Ru₂VGa (Fm-3m), 3d core orbital of ruthenium, reference: ruthenium, in space group 194 / r²SCAN / binding energy relative to the Fermi level: 279.86 eV / core-level binding energy shift: -0.14 eV / initial-state CLS: -0.40 eV / core-level shift due to final-state effects: 0.26 eV
Ti₈SiC₃ (R-3m), +1.2% biaxial strain in the (10-10) plane / r²SCAN / cell length c: 16.32 Å / density: 4.096 g/cm3 / nearest-neighbor distance averaged over all atoms: 2.136 Å / smallest first-neighbour distance of carbon: 2.098 Å / first-shell C bond distance (max.): 2.166 Å / strain along the (10-10) plane normal: -0.672 %
CmS (Fm-3m) / HSE06 / calculated bandgap energy: 0.00 eV
CsSi(P₂O₇)F (P2₁), sulfur at the fluorine position / HSE06 (remark: further charges may be stable) / charge-state transition level (+3/+1) referenced to the VBM: 1.24 eV / charge-state transition level (+3/+1) under the CBM: 6.03 eV / charge-state transition level (+1/0) referenced to the VBM: 2.22 eV / charge-state transition level (+1/0) under the CBM: 5.05 eV / charge-state transition level (0/-1) referenced to the VBM: 3.82 eV / charge-state transition level (0/-1) under the CBM: 3.45 eV
AgNi8In3 (R3m) / r²SCAN / average volume per atom: 13.3 Å3/atom
V₂Cr₄Ga₃N₃ (I4mm) / PBEsol+DMFT at 600 K / share of the density of states projected onto magnetic ions at the poorer gap edge in dynamical mean-field theory (0 if there is no gap or a wide band sets it): 0.00 %
Sr5Zn6 (Cmmm) / r²SCAN / stiffness matrix element C11: 50.2 GPa / stiffness matrix element C12: 24.5 GPa / stiffness matrix element C13: 23.2 GPa / stiffness matrix element C22: 33.5 GPa / stiffness matrix element C23: 22.0 GPa / stiffness matrix element C33: 34.4 GPa
Ag₈Te (I4/mmm) / r²SCAN / R at λ = 450 nm: 57 % / R at λ = 550 nm: 61 % / R at λ = 633 nm: 69 % / R at λ = 650 nm: 69 %
Y₅Zr (Cm) / r²SCAN / resistivity × MFP, worst axis: 58.7 ×10⁻¹⁶ Ω m²
C₁₅H₁₆O₂ (P2₁) / r²SCAN+rVV10 / effective mass of electrons: 4.10 m₀
Ba₅Sb₄ (Cmce), selenium at the antimony position, site 8d at 0.2 0 0 / r²SCAN+rVV10 with HSE06 band edges / charge-state transition level (+1/0) referenced to the VBM: 0.35 eV / charge-state transition level (+1/0) under the CBM: 0.38 eV / charge-state transition level (0/-1) referenced to the VBM: 0.44 eV / charge-state transition level (0/-1) under the CBM: 0.29 eV
La₄BiPS₂ (P2/m) / r²SCAN+rVV10 / density of states at the Fermi energy: 0.41 per eV per atom
La₃AlCrS₇(100) slab (P2₁), terminated by La over LaS₂, from the bulk band edges / HSE06 / VBM depth below vacuum: 3.80 eV
Li₂CeCoF₈ (Cmmm) / r²SCAN+U / energy above the hull (EAH): 81 meV per atom / density: 4.08 g/cm3
Y₂LuZn₆Al₆ (Fmmm) / r²SCAN / Debye temperature (elastic): 408.4 K
GaAlSb2 (I-42d), O on Sb's site, in the growth that favours it most / r²SCAN+rVV10 with HSE06 band edges (remark: further charges may be stable) / ΔHf (EF = E_VBM + Eg/2): 3.08 eV
copper aluminum ditelluride (CuAlTe₂) (Pm) / r²SCAN+rVV10 / B0: 24 GPa
BaLa2O4 (Fd-3m), O vacancy / r²SCAN with HSE06 band edges (remark: further charges may be stable) / number of unpaired electrons per defect of charge +2: 0.00 / number of unpaired electrons per defect of charge +1: 1 / number of unpaired electrons per defect of charge 0: 0.00
strontium orthotitanate (Sr₂TiO₄) (P2₁/c), p-type transport / r²SCAN + SOC (remark: The holes are so heavy that they may hop rather than move in bands, which the calculation assumes) / (PF/τ)_max (300 K): 6.9 ×10¹⁰ W/(m K² s) / (PF/τ)_max (600 K): 8.7 ×10¹⁰ W/(m K² s) / (PF/τ)_max (900 K): 9.4 ×10¹⁰ W/(m K² s)
MgAu₅Ge (P4/mmm) / r²SCAN / average interband contribution to Im(ε) in the 800–2500 nm range: 36
MnSc₂Se₄ (C2/m) / r²SCAN / stiffness matrix element C44: 38.3 GPa / stiffness matrix element C55: 37.3 GPa / stiffness matrix element C66: 21.5 GPa / stiffness matrix element C15: -1.0 GPa / stiffness matrix element C25: 1.1 GPa / stiffness matrix element C35: -0.4 GPa
Ba₂Gd(CO₃)₂F₃ (Pbcn), at 600 K / r²SCAN / phonon thermal conductivity: 0.94 W/(m·K) / lattice thermal conductivity κl in the absence of isotopic disorder: 0.95 W/(m·K) / lattice thermal conductivity κL for 100 nm grains: 0.88 W/(m·K) / lattice component of thermal diffusivity: 0.37 mm²/s / ρc_v: 2.57 MJ/(m³ K) / heat-capacity-weighted anharmonic linewidth-to-frequency ratio in percent: 7.2
gallium(II) sulfide (GaS) (R-3m), nickel at the gallium position, 1 in 14 / TM / calculated largest Eg near the Fermi energy: 0.905 eV / calculated energy gap between occupied and unoccupied states: 0.000 eV [expt.: GaS (3-layer polytype, R-3m): band gap 2.55 eV (film, room-temperature photoluminescence)]
VRh₃(111) [Pm-3m]/SnS₂(0001) [P-3m1] interface / r²SCAN+rVV10 with HSE06 band edges (remark: this method failed a lab check: a barrier's change between two metals on one substrate) / Ec − EF at the interface: 0.72 eV / EF − Ev at the interface: 1.57 eV